DFT results

With HSE06 with independent particles, at long wavelengths, we obtain for CuPt-ordered GaAlAs2 (R3m) a HSE06 independent-particle birefringence in the long-wavelength limit of 0.008 and a static refractive index (HSE06, independent-particle approximation) of 2.97. Calculations on monoclinic tristrontium aluminate (Sr<sub>3</sub>Al<sub>2</sub>O<sub>6</sub>) (Cm) with HSE06 with independent particles, at long wavelengths yield a HSE06 independent-particle birefringence in the long-wavelength limit of 0.029 and a static refractive index (HSE06, independent-particle approximation) of 1.63. Experimentally, Sr3Al2O6 (Pa-3) has a refractive index of 1.728 (powder, at 589 nm, grain immersion).